SCAN gives In4Te3 [No. 58] a ΔEf of -0.3 eV/atom. As measured, it has a formation enthalpy of -0.3487 eV/atom (powder, 298.15 K, bomb calorimetry of the reaction with Te to InTe).
r2SCAN predicts that Sr2SmPaO6 [No. 14] has a ΔEf of -3.6 eV/atom.
r2SCAN+rVV10 predicts that Ca2(O2)F2 [P63/mmc] has a ΔEf of -3.2 eV/atom.
r2SCAN+rVV10 gives C8H10F2N6O3 [No. 2] a ΔEf of -0.5 eV/atom.
r2SCAN+rVV10 gives SrBi4Ti4O15 [Cmc21] a ΔEf of -2.6 eV/atom.
PBEsol predicts that NbIrTiAl [No. 216] (remark: not the ground state) has a ΔEf of -0.4 eV/atom.
r2SCANh predicts that PbZn31O16Se16 [No. 5] has a ΔEf of -1.2 eV/atom.
revTPSS predicts that AgCu7 [No. 225] (remark: doubtful: it includes the strain energy of another functional's geometry) has a ΔEf of 0.1 eV/atom.
mBEEF gives YLuAl2O6 [No. 148] a ΔEf of -3.5 eV/atom.
r2SCAN predicts that Zr5Ga2Ge [No. 140] has a ΔEf of -0.6 eV/atom.
r2SCAN predicts that VFeNiAl [No. 216] has a ΔEf of -0.3 eV/atom.
r2SCAN predicts that Ba2BiCuO6 [I4/mmm] has a ΔEf of -1.8 eV/atom.